crystal & symmetry & case & theory & remark & result & measured \\
\hline
ordered GaAs$_{0.5}$P$_{0.5}$ & Pmc2$_{1}$, orthorhombic & - & r²SCAN & - & average volume per atom 21.5 A^3/atom & - \\
CdSnP$_{2}$ chalcopyrite & - & - & LDA & - & calculated electronic band gap 0.35 eV & band gap 1.17 eV (chalcopyrite) \\
LiGaSe$_{2}$ & P$\bar{4}$m2, tetragonal & - & r²SCAN & - & directionally averaged lattice thermal conductivity κ$_{L}$ at 300 K 17.07 W m-1 K-1; κ$_{lat}$ ⊥ c at 300 K 21.89 W m-1 K-1; κ$_{ph}$ ∥ c at 300 K 7.433 W m-1 K-1; average lattice thermal conductivity of the isotopically pure crystal at 300 K 18.22 W m-1 K-1 & - \\
CaC2-type YC$_{2}$ & - & - & r²SCAN & - & average Bader charge of Y 1.97 e; average Bader charge of C -0.98 e & - \\
SrCdMn$_{2}$F$_{8}$ & Cmmm, orthorhombic & - & HSE06 & - & largest sphere-integrated Mn moment magnitude 4.25 Bohr magnetons & - \\
PtCu$_{4}$Au$_{2}$ & I4/mmm, tetragonal & - & r²SCAN & - & EFG V$_{zz}$ (Cu) 2.73 ×10²¹ V/m²; electric field gradient asymmetry η at the copper nucleus 0.99; abs(C$_{Q}$) for Cu 14.5 MHz; highest-frequency Cu NQR line 8.38 MHz & - \\
SrTa$_{2}$F$_{11}$ & Ibam, orthorhombic & - & r²SCAN & - & net magnetization 0.07 μB/atom & - \\
cubic CsPbBr$_{3}$ (100)/rhombohedral Ba$_{2}$NF (10$\bar{1}$4) & - & - & r2SCAN+rVV10 with HSE06 band edges & - & barrier height for holes going from CsPbBr$_{3}$ to Ba$_{2}$NF -0.75 eV & - \\
Yb$_{2}$BeSi$_{2}$O$_{7}$ & P$\bar{4}$2$_{1}$m, tetragonal & - & r²SCAN & - & EFG V$_{zz}$ (Be) 0.146 ×10²¹ V/m²; electric field gradient asymmetry η at the beryllium nucleus 0.00; abs(C$_{Q}$) for Be 0.186 MHz; highest-frequency Be NQR line 0.093 MHz; EFG V$_{zz}$ (Si) 3.53 ×10²¹ V/m²; electric field gradient asymmetry η at the silicon nucleus 0.49 & - \\
NaBe$_{4}$SbO$_{7}$ & P6$_{3}$mc, hexagonal & free carriers (electrons) & r2SCAN + spin-orbit coupling & - & maximum power factor divided by relaxation time at 300 K 6.8 ×10¹⁰ W/(m K² s); maximum power factor divided by relaxation time at 600 K 20 ×10¹⁰ W/(m K² s); maximum power factor divided by relaxation time at 900 K 32 ×10¹⁰ W/(m K² s) & - \\
Ti$_{4}$Co$_{2}$Al$_{3}$Ga$_{3}$ & I4/mmm, tetragonal & - & LDA & - & net magnetization 0.03 μB/atom & - \\
ScPd$_{3}$Au$_{2}$ & Cmmm, orthorhombic & - & r²SCAN & - & unscreened free-electron (Drude) plasma energy 4.94 eV; lowest principal unscreened plasma frequency 3.72 eV; energy of the lowest-lying plasmon 20.93 eV; solar absorptance α$_{s}$ (opaque) 44 %; VLT (10 nm film) 21 %; hyperbolic bandwidth 0.00 eV & - \\
Nb3W4Mo & P4/mmm & -2% uniaxial strain along [110] & r²SCAN & - & N(E) within ~0.2 eV of E$_{F}$ 0.456 states/eV per atom; energy difference ΔE with respect to the unstrained lattice 5.221 meV/atom; applied uniaxial stress (σ > 0 for tension) -5.025 GPa & - \\
Ca2Zr3O8 & C2/m & at 300 K & r²SCAN & - & lattice thermal conductivity 6.3 W m-1 K-1; κ$_{L}$ (isotopically pure) 6.3 W m-1 K-1; phonon thermal conductivity for a grain size of 100 nm 4.1 W m-1 K-1; lattice thermal diffusivity 2.8 mm²/s; C$_{V}$ per unit volume 2.27 MJ/(m³ K); anharmonic linewidth/frequency (heat-capacity-weighted, %) 2.1 & - \\
breathing pyrochlore CuInCr$_{4}$Se$_{8}$ & - & neutral V$_{\mathrm{In}}$ defect, indium-rich environment & r²SCAN & - & unrelaxed E$_{form}$ 2.82 eV & - \\
V$_{3}$Si on top of AlP (001) & - & - & r2SCAN with HSE06 band edges & this method failed a lab check: a barrier's change between two contacts on one III–V crystal; this method failed a lab check: a barrier's change between two nitrides or other such compounds on Si or Ge & Schottky barrier Φ$_{n}$ 0.69 eV; Schottky barrier Φ$_{p}$ 1.57 eV & - \\
γ-CuTi-type TiAg & - & (100) surface plane, TiAg termination above TiAg & r²SCAN & - & WF 3.58 eV & - \\
AuY5Te4 & I4/m, No. 87 & - & PBEsol & - & average volume per atom 27.6 A^3/atom & - \\
α-Ta$_{3}$Ge & - & - & r²SCAN & - & average volume per atom 17.3 A^3/atom & - \\
ZnNiPt$_{2}$O$_{6}$ & Cmmm, orthorhombic & 300 K & r2SCAN+U & - & phonon frequency below which 50% of the heat is carried for a grain size of 100 nm 125 cm⁻¹; phonon frequency below which 90% of the heat is carried for a grain size of 100 nm 316 cm⁻¹ & - \\
Dy$_{2}$OS$_{2}$ & P2$_{1}$/c, monoclinic & V$_{\mathrm{O}}$ defect & HSE06 & further charges may be stable; 4f levels left out & (+2/+1) charge transition level above the VBM 1.78 eV; (+2/+1) charge transition level below the CBM 1.76 eV; (+1/0) charge transition level above the VBM 2.58 eV; (+1/0) charge transition level below the CBM 0.96 eV & - \\
Sr2ScAlO6 & Fm-3m & - & MACE-MPA-0 (machine-learned potential) & - & wavenumber of the lowest-lying optical phonon at the Brillouin zone centre (negative if imaginary) 12.82 cm⁻¹ & - \\
ThFe2As2 & I4/mmm & - & r²SCAN & - & maximum magnetic moment on an individual atom 2.98 Bohr magnetons; magnetic polarization J 0.00 T; Fermi-level spin polarization magnitude 0.00 %; ferromagnetic stabilization energy relative to the lowest competing magnetic order -32 meV per magnetic atom & - \\
α-Cs$_{2}$CdI$_{4}$ & P2$_{1}$/m, monoclinic & - & r2SCAN+rVV10 & - & Cs 5p orbital occupancy per atom 6.0; occupied Cs 5p band centre relative to the VBM -7.42 eV; Cd 4d orbital occupancy per atom 10; occupied Cd 4d band centre relative to the VBM -7.71 eV; I 5p orbital occupancy per atom 5.6; occupied I 5p band centre relative to the VBM -1.14 eV & - \\
Sr$_{3}$PdAs$_{2}$ & Pnma, orthorhombic & - & r2SCAN+rVV10 & - & average volume per atom 27.5 A^3/atom & - \\
Hf$_{4}$S & P2/c, monoclinic & - & PBEsol & - & E$_{form}$ -0.60 eV per atom & - \\
Li2Ti7Nb6O30 & P3 & -4.5% uniaxial strain along [1-100] & HSE06 & - & lattice parameter a 4.972 Å; lattice parameter c 23.47 Å; D$_{calc}$ 4.448 g/cm³; average nearest-neighbor distance 1.847 Å; minimum distance from Li to its nearest neighbors 1.876 Å; maximum first-shell Li–neighbour separation r$_{max}$ 2.026 Å & - \\
NaP$_{15}$ & P$\bar{1}$, triclinic & Si$_{\mathrm{P}}$ defect, Wyckoff position 2i (0.34, 0.69, 0.93), at the chemical potential limit that most favours the defect & r2SCAN+rVV10 with HSE06 band edges & further charges may be stable & ΔE$_{f}$(q = 0) with the Fermi energy at the VBM 1.37 eV; ΔE$_{f}$(q = -1) with the Fermi energy at the VBM 2.30 eV & - \\
ordered Hf$_{0.625}$Zr$_{0.375}$N & P2/m, monoclinic & under biaxial strain of -2.25% in the (001) plane & LDA & - & N(E) within ~0.4 eV of E$_{F}$ 0.283 states/eV per atom & - \\
AgPdF$_{4}$ & P2$_{1}$/c, monoclinic & - & r2SCAN shifted to the HSE06 gap & - & calculated blueshift of the absorption onset from the bandgap 0.14 eV; E$_{onset}$ (direct absorption, α = 10/μm) 1.61 eV; α$_{dir}$(589 nm) 21 per μm; ideal PCE at 0.5 μm absorber thickness (direct transitions only) 29.4 % & - \\
orthorhombic PtSi & - & - & r²SCAN & - & E$_{form}$ -0.69 eV per atom & formation enthalpy -120 kJ/mol, or -0.62 eV/atom (298.15 K) \\
double perovskite La$_{2}$MnTiO$_{6}$ & - & - & r²SCAN & - & average volume per atom 12.7 A^3/atom & - \\